According to r2SCAN+rVV10, monoclinic ZrO<sub>2</sub>(110) on a BaSiO<sub>3</sub>(001) substrate has a work of separation of 1.25 J/m², a shortest distance across of 2.20 Å and an interface dipole of 1.78 eV.
According to r2SCAN+rVV10, the (110) surface of In3AlP4 (P-43m) has a surface semilocal electron affinity of 3.89 eV and a surface semilocal ionisation energy of 5.60 eV.
At the r2SCAN meta-GGA level, Ba3Pt3Zn8 (Immm) shows a resistivity times mean free path along worst axis of 30.2 ×10⁻¹⁶ Ω m².
When Cd3P2 (P42/nmc) is measured, the formation enthalpy is -100.9 kJ/mol, or -0.20909 eV/atom (298 K). At the RPBE level, tetragonal Cd<sub>3</sub>P<sub>2</sub> shows a formation energy of -0.10 eV per atom.
According to r2SCAN+rVV10, icosahedral boron arsenide (B<sub>6</sub>As) has a shear modulus of 184 GPa and a Young's modulus of 419 GPa.
At the r2SCAN meta-GGA level, LaBiO<sub>2</sub>S (P3m1, no. 156) (remark: signs depend on the cell's orientation) shows a piezoelectric strain coefficient (d15) of -33.1 pC/N, a piezoelectric strain coefficient (d22) of 7.9 pC/N, a piezoelectric strain coefficient (d31) of -3.4 pC/N and a piezoelectric strain coefficient (d33) of 2.7 pC/N.
At the r2SCAN with HSE06 band edges level, iron replacing gallium in SrLaGaO<sub>4</sub> (I4mm, no. 107) (under the most favorable growth conditions for the defect) (remark: further charges may be stable) shows a formation energy with Fermi level in mid gap of 0.28 eV.
At the r2SCAN meta-GGA level, amorphous Ge<sub>27</sub>Se<sub>48</sub>S<sub>25</sub> (at.%) (remark: a learned potential made the glass) shows a static dielectric constant of 6.879.
At the r2SCAN + spin-orbit coupling level, n-type carriers in BiAlS<sub>3</sub> (P2<sub>1</sub>/c, no. 14) shows a highest power factor over relaxation time (300 K) of 9.9 ×10¹⁰ W/(m K² s), a highest power factor over relaxation time (600 K) of 14 ×10¹⁰ W/(m K² s) and a highest power factor over relaxation time (900 K) of 15 ×10¹⁰ W/(m K² s).
According to r2SCAN meta-GGA, Gd2NCl3 (Pbcn) has an energy above hull of 0.0 meV/atom, a cohesive energy of 5.21 eV/atom and a density of 5.34 g/cm³.
At the r2SCAN meta-GGA level, Ca<sub>3</sub>MgPa<sub>2</sub>N<sub>6</sub> (C2/m, no. 12) shows a field gradient Vzz (Mg) of -0.87 ×10²¹ V/m², a field gradient's asymmetry (Mg) of 0.37, a quadrupole coupling size (Mg) of 4.19 MHz, a highest NQR line (Mg) of 1.23 MHz, a field gradient Vzz (Pa) of 33.1 ×10²¹ V/m² and a field gradient's asymmetry (Pa) of 0.35.
According to r2SCAN with HSE06 band edges, tin replacing indium in brownmillerite Sr<sub>2</sub>In<sub>2</sub>O<sub>5</sub> (Ima2, no. 46) (Wyck. 4a, frac. coords. 0 0 0.49, most defect-favoring growth limit) has a formation energy with Fermi level at valence band top (charge +1) of -2.01 eV and a formation energy with Fermi level at valence band top (charge 0) of 0.27 eV.
At the r2SCAN meta-GGA level, HfPt<sub>2</sub>Cu (Pmmn, no. 59) shows a quadrupole coupling size (Cu) of 21.6 MHz and a highest NQR line (Cu) of 10.8 MHz.
According to r2SCAN meta-GGA, Sn<sub>5</sub>S<sub>4</sub>Te (R-3m, no. 166) has a density of 5.439 g/cm³, a mean distance to the nearest neighbour of 2.940 Å, a lattice constant a of 4.193 Å, a lattice constant c of 51.09 Å and a mean distance from the Sn site to its 6 nearest neighbours of 2.962 Å.
Measurements on unstrained Rh (Fm-3m) find a volume of 13.75 Å³/atom (diffraction). According to r2SCAN meta-GGA, face-centered cubic Rh (under uniaxial strain of +1.2% in the [111] direction) has a volume of 13.8 Å³ per atom.
At the r2SCAN+rVV10 level, LaSnBi (Cmcm) shows a formation energy of -0.86 eV per atom.
At the r2SCAN+rVV10 level, CaGe2O5 (P-1) shows a magnetic moment of 0.00 μB per atom.
At the r2SCAN+rVV10 level, InSbS<sub>4</sub> (P2/m, no. 10) (at 300 kelvin) shows a median free path (heat carriers) of 58 nm, a median speed (heat carriers) of 2.9 km/s and a median lifetime (heat carriers) of 18 ps.
According to r2SCAN meta-GGA, CaCuAu<sub>11</sub> (C2/m, no. 12) has a states at the Fermi level of 0.25 per eV per atom.
At the HSE06 hybrid DFT level, RbMnI<sub>2</sub>Br (I4cm, no. 108) shows a computed band gap of 3.64 eV.
At the r2SCAN meta-GGA level, BaPuAu2Sn2 (P-3m1) shows a sizes of spin moments (with spin-orbit coupling, Pu) of 4.86 μB.
According to r2SCAN+D4, Y<sub>2</sub>GeI<sub>2</sub> (R-3m, no. 166) has a bulk modulus of 24 GPa.
According to r2SCAN+rVV10, CsBaF<sub>3</sub> (R3c, no. 161) has a volume of 24.1 Å³ per atom.
At the r2SCAN meta-GGA level, B20 RuGe shows a nearest neighbours (Ru–Ge) of 2.45 Å.
At the r2SCAN meta-GGA level, K<sub>2</sub>Na<sub>3</sub>P<sub>3</sub>O<sub>10</sub> (C2/c, no. 15) shows a rms displacement at 298 K (P, a) of 0.094 Å, a rms displacement at 298 K (P, b) of 0.090 Å, a rms displacement at 298 K (P, c) of 0.094 Å, a rms displacement at 298 K (O, a) of 0.122 Å, a rms displacement at 298 K (O, b) of 0.113 Å and a rms displacement at 298 K (O, c) of 0.124 Å.
According to r2SCAN meta-GGA, LaRhSn<sub>3</sub> (I4mm, no. 107) has a shear modulus of 30.5 GPa, a Young's modulus of 81.3 GPa, a Poisson ratio of 0.33, a density of 7.91 g/cm³, a hydrostatic bulk modulus of 82.1 GPa and a universal anisotropy index of 0.36.
According to r2SCAN with HSE06 band edges, a native copper interstitial in sulvanite-type Cu<sub>3</sub>TaS<sub>4</sub> (remark: further charges may be stable) has a zero phonon line (hole capture at charge 0) of 2.13 eV, a relaxation energy (hole capture at charge 0) of 0.08 eV, an emission peak if radiative (hole capture at charge 0) of 2.05 eV and an emission width at 300 K (hole capture at charge 0) of 0.15 eV.
At the r2SCAN+U level, Rb<sub>3</sub>PuCl<sub>6</sub> (P2<sub>1</sub>/c, no. 14) shows a mean Bader basin volume (Rb) of 29.4 Å³, a mean Bader basin volume (Pu) of 20.4 Å³ and a mean Bader basin volume (Cl) of 38.0 Å³.
According to PET-MAD-S 1.6 (machine-learned potential), Ba<sub>2</sub>Tl<sub>2</sub>O<sub>5</sub> (Ima2, no. 46) (remark: without LO-TO splitting) has a highest zone-center phonon of 618 cm⁻¹.
According to r2SCAN meta-GGA, Cu2SiS3 (Cmc21) (remark: signs depend on the cell's orientation) has a piezoelectric strain coefficient (d15) of -0.9 pC/N, a piezoelectric strain coefficient (d24) of 1.5 pC/N, a piezoelectric strain coefficient (d31) of 0.2 pC/N, a piezoelectric strain coefficient (d32) of -1.0 pC/N and a piezoelectric strain coefficient (d33) of -0.4 pC/N.
According to r2SCAN meta-GGA, Pt<sub>6</sub>ZnGa<sub>8</sub> (R-3, no. 148) has a wavelength (dip in reflectance) of 670 nm and a reflectance (dip in reflectance) of 43 %.
According to r2SCAN meta-GGA, Ba<sub>3</sub>CaZn<sub>2</sub> (P4/mmm, no. 123) has a cohesive energy of 1.97 eV/atom and a density of 4.00 g/cm³.